Computed values

At the DFT-r2SCAN level, Pd₂Li₂O₃ (Immm) shows a net magnetization of 0.00 μB per atom.
In experiments on TaC (cubic (A1), Fm-3m) at ambient pressure, the resistivity is 25 μΩ cm. According to DFT-PBEsol, rock-salt TaC (at 4 GPa) has an electrical resistivity at 300 K of 14.1 μΩ·cm.
At the DFT-r2SCAN level, NbLi₇O₆ (P1) shows a volumetric mass density of 3.16 g/cc and a cohesive energy (E_coh) of 4.81 eV per atom.
Measurements on NaF (Fm-3m) find a bulk modulus of 46.48 GPa (298 K, isothermal). According to DFT-PBEsol, rock-salt NaF (Fm3̄m) has a bulk modulus B of 50 GPa.
At the r2SCAN+rVV10 level, PbNa₂Cl₆ (R3̄) shows a cell volume per atom of 26.0 A^3/atom.
At the DFT-r2SCAN level, Pd₅Rh₄Ti₂Mg (P4/mmm) shows a net magnetization of 0.00 μB per atom.
At the rev-vdW-DF2 level, BiLaOS₂ (P2₁/m) shows a ΔH_f of -1.87 eV per atom.
At the DFT-PBEsol level, D022 VAl3 (I4/mmm) (-0.8% uniaxial strain along [110]) shows an average electron speed at the Fermi level of 2.155 10⁵ m/s, an E(ε) − E(0) of 0.877 meV per atom and a uniaxial normal stress (compression negative) of -2.487 GPa.
According to PBE0@PBE, CaC2-I (I4/mmm) has a calculated band gap E_g of 3.34 eV.
At the DFT-PBE level, Cs3MnCl5 (I4/mcm) shows a net magnetization of 0.00 μB per atom.
According to MACE-MPA-0 (machine-learned potential), CuCo (P6̄m2) has a cell volume per atom of 11.4 A^3/atom.
According to DFT-r2SCAN, Mo₂Ti₃Si₃C (C222₁) has a cell volume per atom of 13.4 A^3/atom.
According to DFT-r2SCAN, normal spinel Mg2TiO4 (Fd-3m) has a clamped-ion permittivity ε_∞ computed with the r2SCAN functional of 3.54.
According to r2SCAN+D4, a free-standing 2D crystal of GaInS₂ (P6₃mc) (2 layers) (remark: doubtful) has a m_h* (harmonic average over directions) of 4.439 m_e.
According to DFT-PBEsol, InAlP2 (R-3m) has a ρλ figure of merit for basal-plane transport of 13.46 10⁻¹⁶ Ω m² and a ρλ figure of merit for c-axis transport of 9.517 10⁻¹⁶ Ω m².
At the DFT-r2SCAN level, Rh₉MoV₂ (R3m) shows a net magnetization of 0.00 μB per atom.
According to DFT-HSE06, Zn₂CaAs₂ (P3̄m1) has a static k value of 18.3.
At the DFT-r2SCAN level, RuCeC₂ (Amm2) shows a ΔH_f of -0.26 eV per atom.
In experiments on Zn4Si2O7(OH)2·H2O (Imm2), the volume is 11.48 Å³/atom (diffraction). At the DFT-r2SCAN level, Zn4Si2O7(OH)2·H2O (Imm2) shows a cell volume per atom of 11.5 A^3/atom.
According to AMSET (r2SCAN's bands fitted to HSE06's, with spin-orbit coupling), MgLu₂Se₄ (R3̄m) (temperature: 300, bands: hse06, carriers: holes, doping: 19) has a p-type carrier mobility at 300 K computed with AMSET of 18 cm2/V·s, a μ_h (AMSET, 300 K, second-best axis) of 7 cm2/V·s, a Fröhlich scattering fraction for holes in the impurity-free crystal at 300 K of 96 %, a hole POP scattering rate at 300 K (undoped crystal) of 138.7 per ps, a hole mobility at p = 10¹⁹ cm⁻³ and 300 K (AMSET) of 24 cm2/V·s and a hole conductivity σ_p from AMSET (10¹⁹ holes/cm³, 300 K) of 39 S/cm.
According to r2SCAN0, ErNaCs₂F₆ double perovskite (remark: 4f levels left out) has a calculated E_g^dir of 10.66 eV.
According to DFT-PBE, La2TeO6 (R-3) has a lowest optical-branch frequency at the BZ center (negative for an imaginary mode) of 62.06 cm⁻¹, a mean electronic dielectric constant ε_∞ of 4.168, a static refractive index n(0) averaged over directions of 2.042 and a linear birefringence (e-ray index minus o-ray index) of -0.047.
At the DFT-PBEsol level, Au2CuIn (P3m1) shows a ΔH_f of 0.06 eV per atom.
At the DFT-r2SCAN level, BaFBr (P4/nmm) (on the lattice of BaFCl) shows a m_h* (harmonic average over directions) of 1.120 m_e.